First-principles data

orthorhombic PbO (Ibam, orthorhombic); r²SCAN+rVV10; average volume per atom 19.3 A^3/atom [measured: PbO (P4/nmm): volume 19.64 Å³/atom (2 K, diffraction)]
trigonal ThAu2As2 (P-3m1, trigonal); HSE06; average volume per atom 22.5 A^3/atom
rhombohedral Sc2W3O12 (R32, rhombohedral); r2SCAN; average volume per atom 18.7 A^3/atom [measured: Sc2W3O12 (Pbcn): volume 18.18 Å³/atom (200 K, diffraction)]
triclinic (AsH2Cl)(PH2Cl) (P1, triclinic); r2SCAN; average volume per atom 18.5 A^3/atom
orthorhombic Ag3TaSe2Te2 (Cmm2, orthorhombic); PBEsol; average volume per atom 29.8 A^3/atom
trigonal BeH2 (P3_121, trigonal); PBEsol; average volume per atom 7.2 A^3/atom [measured: BeH2 (Ibam): volume 8.09 Å³/atom (diffraction)]
BaMg(CO3)2 (R-3m); r²SCAN+rVV10; average volume per atom 11.9 A^3/atom [measured: volume 12.21 Å³/atom (diffraction)]
trigonal LuZnGaC2 (P3m1, trigonal); r²SCAN+D4; average volume per atom 12.4 A^3/atom
Cs2NiO3 (C2/c); r2SCAN; average volume per atom 24.7 A^3/atom
trigonal TiAgAl2 (P3m1, trigonal); MACE-MPA-0 (machine-learned potential); average volume per atom 16.7 A^3/atom
triclinic Li2RuH8 (P1, triclinic); r²SCAN+rVV10; average volume per atom 7.9 A^3/atom
monoclinic CsGeICl2 (Cm, monoclinic); r²SCAN+rVV10; average volume per atom 35.5 A^3/atom